{"formula": "tetragonal RuCo₂GeSi₂", "sg": "P4mm", "xc": "PBEsol", "remark": "without LO-TO splitting", "highest Γ-point phonon frequency [1/cm]": 396}
{"formula": "monoclinic Ga₃Te₂S₂", "sg": "C2/m", "xc": "r²SCAN+rVV10", "magnetic moment per atom [μB/atom]": 0.00}
{"formula": "Ba3Ce2NpN6", "sg": "C2/m", "xc": "r2SCAN", "calculated fundamental gap including spin–orbit effects [eV]": 0.00}
{"formula": "monoclinic Hf₂MnTe₄", "sg": "C2/m", "xc": "r2SCAN", "mean first-shell distance ⟨R⟩ for the Te site [Å]": 2.897}
{"formula": "monoclinic MgPd₃As", "sg": "C2/m", "xc": "r2SCAN", "elastic stiffness constant C11 [GPa]": 185, "elastic stiffness constant C12 [GPa]": 111, "elastic stiffness constant C13 [GPa]": 87.4, "elastic stiffness constant C22 [GPa]": 169, "elastic stiffness constant C23 [GPa]": 102, "elastic stiffness constant C33 [GPa]": 160}
{"formula": "B2 ScIr", "sg": "Pm3̄m", "xc": "AM05", "lattice constant a [Å]": 3.185, "experiment": "a = 3.206 Å"}
{"formula": "tetragonal Mn₄Ir₃Al", "sg": "P4/mmm", "case": "(102) facet", "xc": "r2SCAN", "surface energy σ [J m⁻²]": 2.26}
{"formula": "tetragonal TaW₄Cr", "sg": "P4/mmm", "xc": "r2SCAN", "principal component of the electric field gradient at the tantalum site [×10²¹ V/m²]": 8.70, "η of the EFG at Ta": 0.00, "Ta quadrupolar coupling constant CQ (absolute value) [MHz]": 667, "highest NQR transition frequency for Ta [MHz]": 143, "principal component of the electric field gradient at the chromium site [×10²¹ V/m²]": -1.83, "η of the EFG at Cr": 0.00}
{"formula": "monoclinic Ni₂V₄O₉", "sg": "Cc", "case": "j: 0.2, double counting: following, bands: r2scan, kelvin: 600", "xc": "r²SCAN+DMFT at 600 K with J = 0.2 eV", "DMFT magnetic-ion character of the band-edge states (lesser of the two edge values, 0 if there is no gap or a broad band defines it) [%]": 0.00}
{"formula": "rhombohedral CaMn₂HfO₆", "sg": "R3", "xc": "r²SCAN+U shifted to the HSE06 gap", "calculated blueshift of the absorption onset from the bandgap [eV]": 0.35, "lowest photon energy with direct absorption coefficient α_dir ≥ 10 μm⁻¹ [eV]": 1.91, "direct absorption coefficient at 589 nm [per μm]": 25, "ideal PCE at 0.5 μm absorber thickness (direct transitions only) [%]": 19.5}
{"formula": "orthorhombic Ag₃ClI₂", "sg": "Imm2", "xc": "PBEsol", "CBM effective mass [m₀]": 0.18}
{"formula": "orthorhombic CaErO(BO₃)", "sg": "Pnma", "xc": "r2SCAN", "b-axis electron effective mass [m₀]": 0.40, "conduction-band effective mass along c [m₀]": 0.67, "electron m* (∥ a) [m₀]": 0.75}
{"formula": "tetragonal Y₂IrAl₄Ge₂", "sg": "I4/mmm", "xc": "PBEsol with spin–orbit coupling", "plasma frequency along the a axis [eV]": 3.4, "plasma frequency ωp along c [eV]": 1.7}
{"formula": "pyrite-type GeN₂", "case": "Ge vacancy (VGe)", "xc": "r²SCAN with HSE06 band edges", "(-2/-3) level relative to the valence band maximum [eV]": 1.55, "(-2/-3) level's depth below the conduction band minimum [eV]": 2.31, "(-3/-4) level relative to the valence band maximum [eV]": 1.82, "(-3/-4) level's depth below the conduction band minimum [eV]": 2.04}
{"formula": "monoclinic SrVO₃", "sg": "P2₁/m", "case": "at 300 K", "xc": "r²SCAN+U", "median heat-carrier speed in the least thermally conductive direction [km s⁻¹]": 2.3, "median lifetime of heat-carrying phonons along the direction of lowest thermal conductivity [ps]": 19}
{"formula": "tetragonal Ta₃Pt₅", "sg": "P4/mmm", "xc": "r2SCAN", "calculated fundamental gap including spin–orbit effects [eV]": 0.00}
{"formula": "TaRhGe", "sg": "Pnma", "case": "electrons", "xc": "HSE06 with spin–orbit coupling", "thermoelectric power (TEP) at room temperature with doping of 1e+18 per cubic centimetre [μV K⁻¹]": 15, "thermoelectric power (TEP) at room temperature with doping of 1e+19 per cubic centimetre [μV K⁻¹]": 15, "thermoelectric power (TEP) at room temperature with doping of 1e+20 per cubic centimetre [μV K⁻¹]": 10, "thermoelectric power (TEP) at room temperature with doping of 1e+21 per cubic centimetre [μV K⁻¹]": -17}
{"formula": "monoclinic MnTcO₄F", "sg": "C2/m", "xc": "r²SCAN+U", "effective hole mass 2° away from the [101] direction [m₀]": 1.1, "effective hole mass 7° away from the [101̄] direction [m₀]": 23}
{"formula": "trigonal Ga₂CrTe₄", "sg": "P3̄m1", "xc": "r²SCAN+rVV10", "atomic volume [A^3/atom]": 29.5}
{"formula": "C38H52N2Te2", "sg": "P-1", "xc": "rVV10", "remark": "doubtful: the cell isn't fully relaxed", "calculated lowest direct band-gap energy E_dir [eV]": 1.450}
{"formula": "TaWSi", "sg": "Pnma", "case": "Mo substituting for Ta, 1 in 8", "xc": "r2SCAN", "lattice constant a [Å]": 6.801, "unit cell dimension b [Å]": 3.363, "c [Å]": 8.033, "average bond length at the dopant site (15 nearest neighbors) [Å]": 2.979, "per-atom volume change ΔV/V0 [%]": -0.497}
{"formula": "orthorhombic La₄O₄Se₃(100) with a rhombohedral Ni₃Se₂(101̄1) overlayer", "xc": "r²SCAN+rVV10", "minimum atom–atom distance between film and substrate [Å]": 2.02, "interface dipole potential step ΔV [eV]": 1.36}
{"formula": "CaMg14FeO16", "sg": "Pmmm", "xc": "r²SCAN+U and HSE06", "frequency ω of the strongest infrared-active mode [1/cm]": 333, "highest infrared intensity among the vibrational modes [km/mol]": 4143, "total IR intensity [km/mol]": 19624, "frequency of the highest polar LO mode [1/cm]": 724}
{"formula": "trigonal RuCu₂Al₆", "sg": "P3̄m1", "case": "(0001) facet, 10.2 Å film", "xc": "r²SCAN+SOC", "WF [eV]": 4.05}
{"formula": "orthorhombic SrGeSe₂", "sg": "Pmc2₁", "case": "at 300 K", "xc": "r²SCAN+rVV10", "median free path of the heat carriers [nm]": 12, "median vg (heat carriers) [km s⁻¹]": 1.9, "thermal-conductivity-weighted median phonon lifetime [ps]": 6.4}
{"formula": "triclinic C₁₄H₁₈N₂OS", "sg": "P1̄", "xc": "r²SCAN+rVV10", "S quadrupolar coupling constant CQ (absolute value) [MHz]": 34.2, "highest NQR transition frequency for S [MHz]": 18.7}
{"formula": "tetragonal AgBS₂", "sg": "I4̄2d", "case": "at 600 K", "xc": "r2SCAN", "3rd-order/2nd-order force ratio in percent for thermal displacements with classical statistics": 24, "percentage share of four-phonon interactions in the scattering of heat-conducting phonons": 32, "percent of lattice heat conduction due to interband phonon tunneling": 29}
{"formula": "YScOSe2", "sg": "P4/nmm", "case": "at 300 K", "xc": "r2SCAN", "a-axis κph within one 100 nm crystallite [W/mK]": 6.7, "lattice thermal conductivity along the b axis within a single 100 nm grain [W/mK]": 6.7, "κL along c in a single 100 nm grain [W/mK]": 1.3}
{"formula": "orthorhombic V₅Mo₆Al", "sg": "Cmmm", "xc": "r2SCAN", "maximum ρλ over the transport axes [×10⁻¹⁶ Ω m²]": 16.5, "charge-current spin polarization Pj [%]": 3}
{"formula": "rhombohedral RuGaCl₆", "sg": "R3̄", "xc": "HSE06", "atomic volume [A^3/atom]": 21.0}
{"formula": "orthorhombic Cu₂HgGeS₂Te₂", "sg": "Fmm2", "case": "Cu-site Mg (MgCu), 1 in 8", "xc": "r2SCAN", "lattice constant a [Å]": 8.501, "unit cell dimension b [Å]": 8.352, "c [Å]": 11.14, "average bond length at the dopant site (4 nearest neighbors) [Å]": 2.626, "per-atom volume change ΔV/V0 [%]": 2.332}
{"formula": "monoclinic Rb₂In₂Sb₂O", "sg": "C2/m", "xc": "r²SCAN+rVV10", "closest In–O contact distance [Å]": 2.09, "closest In–Sb contact distance [Å]": 2.86, "closest Rb–O contact distance [Å]": 3.10}